DFT results

Li2W2O7 (lithium ditungstate) (P-1), gap: HSE06, wavelength: 589, thickness: 500 / r2SCAN with independent particles and HSE06's gap / polarization-dependent absorption edge shift: 0.18 eV / optical absorption coefficient α at 589 nm: 0.00 per μm / theoretical maximum solar cell efficiency for a film 500 nm thick: 0.0 % / electronic contribution to the relative permittivity at the independent-particle level: 3.92 / Abbe number (νd): 30.4
PtAuTeO6 (C2/c) / DFT (r2SCAN) / average atomic basin volume of platinum from Bader analysis: 12.6 Å³ / average atomic basin volume of gold from Bader analysis: 18.3 Å³ / average atomic basin volume of tellurium from Bader analysis: 9.2 Å³ / average atomic basin volume of oxygen from Bader analysis: 12.5 Å³
RhAuCu4 (F-43m) / hybrid DFT (HSE06) / wavenumber of the lowest-lying optical phonon at the Brillouin zone centre (negative if imaginary): 46.91 1/cm
Sc2FeSnC (P4/mmm) / DFT (r2SCAN) / ε2 at 0.5 eV excluding the intraband (Drude) term: 46 / ε2 at 0.75 eV excluding the intraband (Drude) term: 35 / ε2 at 1 eV excluding the intraband (Drude) term: 22 / ε2 at 1.25 eV excluding the intraband (Drude) term: 21 / ε2 at 1.5 eV excluding the intraband (Drude) term: 19 / ε2 at 2 eV excluding the intraband (Drude) term: 14
ScNi2In2 (P4/nmm) / DFT (r2SCAN) / ε2 at 0.5 eV excluding the intraband (Drude) term: 85 / ε2 at 0.75 eV excluding the intraband (Drude) term: 49 / ε2 at 1 eV excluding the intraband (Drude) term: 45 / ε2 at 1.25 eV excluding the intraband (Drude) term: 29 / ε2 at 1.5 eV excluding the intraband (Drude) term: 19 / ε2 at 2 eV excluding the intraband (Drude) term: 19
LiAg2AuBr6 (P1) / r2SCAN+rVV10 / average volume per atom: 27 Å³/atom
BaAg2SeS (I4cm) / r2SCAN+rVV10 / Ag 4d orbital occupancy per atom: 9.9 / Ag 4d-band center vs. VBM (occupied states): -3.40 eV / Ba 5p orbital occupancy per atom: 6.0 / Ba 5p-band center vs. VBM (occupied states): -12.35 eV / Se 4p orbital occupancy per atom: 5.3 / Se 4p-band center vs. VBM (occupied states): -1.65 eV
MgAgAu4Zn2 (R-3m) / DFT (r2SCAN) / CIELAB lightness L*: 88 / a* coordinate in CIELAB color space: 3 / colour coordinate b*: -4 / CIELAB chroma C*: 5
Sr2RuRhSi2 (P-4m2) / DFT (r2SCAN) / Ru 4d orbital occupancy per atom: 7.7 / band center ε_4d − EF of occupied Ru states: -2.61 eV / Rh 4d orbital occupancy per atom: 8.5 / band center ε_4d − EF of occupied Rh states: -3.23 eV / Si 3p orbital occupancy per atom: 3.1 / band center ε_3p − EF of occupied Si states: -3.12 eV
CaSiAs2 (I-42d) / DFT (r2SCAN) / Vzz at the Ca nucleus: 3.41 ×10²¹ V/m² / asymmetry parameter of the electric field gradient at Ca: 0.00 / Ca quadrupolar coupling constant CQ (absolute value): 3.37 MHz / frequency of the uppermost Ca NQR line: 0.722 MHz / Vzz at the Si nucleus: 2.24 ×10²¹ V/m² / asymmetry parameter of the electric field gradient at Si: 0.00
Ti3Ni2Pd3 (Immm) / DFT (r2SCAN) / average atomic basin volume of titanium from Bader analysis: 10.1 Å³ / average atomic basin volume of nickel from Bader analysis: 13.0 Å³ / average atomic basin volume of palladium from Bader analysis: 18.8 Å³
Cs3KAg2Sb2 (Pm) / r2SCAN+rVV10 / effective mass of holes at 3° to the a-axis: 1.9 m0 / hole mass 3° off the ab-plane normal: 3.0 m0 / mh* along b: 4.7 m0
MgSrO4 (C2/m), at 12 GPa / hybrid DFT (HSE06) / theoretical smallest direct gap: 4.604 eV
Ba8Sr2Au (C2/m) / DFT (r2SCAN) / energy above the hull (EAH): 0.0 meV per atom / cohesive energy per atom: 2.30 eV atom⁻¹ / mass per unit volume: 3.67 g/cm^3 / DFT+SOC formation energy: -0.179 eV atom⁻¹
Y3Ir (Cmcm), at 4 GPa / DFT (r2SCAN) / D(E) averaged from about 0.2 eV below to about 0.2 eV above EF: 0.932 states/eV per atom
K2Cu3FeF12 (P-1) / r2SCAN+U / energy above the hull (EAH): 18 meV per atom / mass per unit volume: 3.55 g/cm^3
Y2HfZrP4 (P2/m) / DFT (r2SCAN) / ε′(633 nm): 5.3 / imaginary permittivity ε″ at 633 nm: 6.9
Ba2Au12Al7 (P-6) / DFT (r2SCAN) / Ba 5p orbital occupancy per atom: 6.0 / band center ε_5p − EF of occupied Ba states: -13.47 eV / Au 5d orbital occupancy per atom: 9.7 / band center ε_5d − EF of occupied Au states: -5.19 eV / Al 3p orbital occupancy per atom: 2.5 / band center ε_3p − EF of occupied Al states: -3.94 eV
Sc6RuGa2 (P-62m) / DFT (r2SCAN) / Vzz at the Ru nucleus: 9.24 ×10²¹ V/m² / asymmetry parameter of the electric field gradient at Ru: 0.00 / Ru quadrupolar coupling constant CQ (absolute value): 103 MHz / frequency of the uppermost Ru NQR line: 30.8 MHz / Vzz at the Ga nucleus: 8.90 ×10²¹ V/m² / asymmetry parameter of the electric field gradient at Ga: 0.00
β-trisilicon tetranitride, Hf(Si) / hybrid DFT (HSE06) / E(0/−) - E_VBM: 4.73 eV / E_CBM - E(0/−): 1.04 eV
Y4AsP2Te (Cmmm) / DFT-PBEsol / bulk modulus: 84 GPa
AgAlO2 (P63/mmc), +4.5% shear strain between [0001] and [11-20] / SOGGA11 / strain energy: 0.731 meV per atom / shear stress τ: 0.457 GPa
V8W (I4/mmm) / DFT (r2SCAN) / DOS at the Fermi level: 1.31 per eV per atom
EuBN2 (R-3c) / DFT (r2SCAN) / average volume per atom: 12 Å³/atom [observed: volume 11.67 Å³/atom (293 K, diffraction)]
NbOCl2Br (C2/m), at 4 GPa / HSE06+D3(BJ) / wavenumber of the lowest-lying optical phonon at the Brillouin zone centre (negative if imaginary): -99.02 1/cm
ZnInAlSe4 (I-4), electrons / HSE06 + spin-orbit coupling / thermopower S with 1e+18 carriers/cm³ at 600 K: -376 uV/K / thermopower S with 1e+19 carriers/cm³ at 600 K: -189 uV/K / thermopower S with 1e+20 carriers/cm³ at 600 K: -66 uV/K
Be2GeSiN4 (I-4), positive charge carriers (holes) / HSE06 + spin-orbit coupling / maximum S²σ/τ at 300 K for abs(S) ≥ 100 μV/K: 27 ×10¹⁰ W/(m K² s)
MgZn2Cl6 (Ibam) / r2SCAN+rVV10 / electron effective mass along a: 0.44 m0 / electron effective mass along the c axis: 0.46 m0 / electron m* (∥ b): 0.50 m0
HfZr2Ni4Si4 (Immm) / DFT (r2SCAN) / R(450 nm): 47 % / R(550 nm): 48 % / R(633 nm): 51 % / R(650 nm): 52 %
Mg8Ni2Rh (C2/m) / DFT (r2SCAN) / Ni 3d orbital occupancy per atom: 9.2 / band center ε_3d − EF of occupied Ni states: -1.54 eV / Rh 4d orbital occupancy per atom: 9.0 / band center ε_4d − EF of occupied Rh states: -2.02 eV
Fe2PtNi6 (C2/m) / EAM (force field) / bulk modulus: 179 GPa
K2PtICl3 (Amm2) / hybrid DFT (HSE06) / theoretical Eg^dir: 2.33 eV / theoretical energy gap including spin-orbit interaction: 2.27 eV / theoretical minimum direct band gap with spin-orbit coupling: 2.27 eV